DFT results

Compound & Space group & Case & lab value & Functional & Remark & Result \\
\hline
ScMgAuAl & F-43m & - & - & r²SCAN & - & states at the Fermi level 0.31 per eV per atom \\
La$_3$Ga$_5$ZrO$_{14}$ & P321, trigonal & evaluated at temperature T = 600 K & - & r²SCAN & - & frequency below which heat is carried (50%) 62 cm-1; frequency below which heat is carried (90%) 373 cm-1 \\
Cd$_8$Te$_7$Se & F-43m, cubic & - & - & r²SCAN+rVV10 and r²SCAN & - & largest shear thickness coupling k2 0.6 %; largest clamped film e31f 0.11 C/m²; largest harvesting figure 0.1 GPa \\
MgNiGe & Pnma, orthorhombic & - & - & r²SCAN & - & interband ε2 (0.5 eV) 45; interband ε2 (0.75 eV) 46; interband ε2 (1 eV) 45; interband ε2 (1.25 eV) 33; interband ε2 (1.5 eV) 22; interband ε2 (2 eV) 14 \\
AgV2O6 & P-1 & - & - & r²SCAN and HSE06 & - & static permittivity 19.5 \\
Al$_2$O$_3$-HfO$_2$-SiO$_2$ glass (molar ratio 30.7:51:18.3) & - & - & - & r²SCAN+rVV10 & a learned potential made the glass & density 5.95 g/cm³ \\
iron(II) sulfide & P6$_3$/mmc, hexagonal & - & - & DFT-LDA & doubtful & mean Fermi velocity 2.531 10⁵ m/s \\
Ba$_2$Ge & Pnma, orthorhombic & - & - & r²SCAN & - & mean phonon frequency 80 cm-1; Debye temperature of the mean phonon frequency 153 K; widest phonon gap 0 cm-1; zero point energy 14.8 meV/atom; isochoric specific heat at 298 K 0.212 J/(g K) \\
Cd3ZnS2Te2 & R3m & - & - & HSE & - & volume 28.6 Å³ per atom \\
Cu2FeSiSe4 & I-42m & - & - & r²SCAN & - & electron mass (in the ab plane) 5.3 m_e; electron mass (along c) 2.8 m_e \\
CaLaNi$_4$Sn$_2$ & P-6m2, hexagonal & - & - & r²SCAN & metallic, and in good metals electrons carry most of the heat & bulk over shear modulus 2.16; longitudinal sound speed 4.18 km/s; transverse sound speed 2.24 km/s; mean sound speed 2.50 km/s; Debye temperature 275 K; minimum lattice thermal conductivity 0.66 W/(m K) \\
spinel cadmium indium sulfide & - & - & refractive index = 2.55, electronic permittivity = 6.5 & r²SCAN shifted to the HSE06 gap & - & refractive index at long wavelengths 2.49; electronic permittivity 6.19; refractive index at 589 nm 2.66; onset of direct absorption at 1 per μm 2.55 eV; theoretical onset above band gap 0.34 eV; onset of direct absorption at 10 per μm 3.56 eV \\
AgClO4·H2O & #61 & - & - & HSE & - & theoretical band gap 4.96 eV \\
In$_2$S$_2$Se & I4$_1$md, tetragonal & - & - & PET-MAD-S 1.6 (machine-learned potential) & - & shear modulus (Hill average) 11.70 GPa; Young's modulus (Hill average) 29.26 GPa; elastic constant C11 43.72 GPa; elastic constant C12 8.76 GPa; elastic constant C13 9.44 GPa; elastic constant C33 34.01 GPa \\
BaSm$_2$NiO$_5$ & Immm, orthorhombic & - & - & r²SCAN+U & - & electron mass (along c) 0.57 m_e; electron mass (along b) 0.91 m_e; electron mass (along a) 1.5 m_e \\
Rh5Zn2Sn & I4/mmm & - & - & r²SCAN & - & bulk modulus 208 GPa \\
Sr5PbS6 & C2/m & - & - & r²SCAN+rVV10 & - & hole mass (at 12° from [10−1]) 2.6 m_e; hole mass (at 12° from [101]) 3.5 m_e; hole mass (along b) 6.2 m_e \\
Cu$_2$RhF$_6$ & Pnnm, orthorhombic & - & - & r²SCAN & - & elastic constant (C11) 40.9 GPa; elastic constant (C12) 28.3 GPa; elastic constant (C13) 51.4 GPa; elastic constant (C22) 87.5 GPa; elastic constant (C23) 49.1 GPa; elastic constant (C33) 137 GPa \\
Hf4CoAg & P4/mmm & - & - & r²SCAN & - & density 12.74 g/cm³; energy above competing phases 22 meV/atom; cohesive energy 5.68 eV/atom; states at Fermi level 0.54 per eV per atom \\
Hf$_2$MoO$_6$ & P-1, triclinic & - & - & r²SCAN+U & - & Curie temperature 26 K; mean field temperature 187 K; Curie Weiss temperature 187 K; magnon bandwidth 100 meV \\
CsPd14AgBS2 & P1 & - & - & r²SCAN & - & shear modulus 26 GPa; Young's modulus 69 GPa \\
H-phase Ti$_2$AlN & - & - & - & vdW-DF-cx & - & volume 12.9 Å³ per atom \\
LaMnRuAs$_2$ & I-4m2, tetragonal & - & - & r²SCAN + SOC & - & orbital moments (spins along b, Ru) 0.001 μB; orbital moments (spins along b, As) 0.002 μB \\
Ba$_2$Ca$_3$Bi$_4$ & P2$_1$/c, monoclinic & - & - & HSE06 + SOC & - & undoped Seebeck coefficient (300 K) 66 μV/K; undoped Seebeck coefficient (600 K) 157 μV/K; undoped Seebeck coefficient (900 K) 139 μV/K \\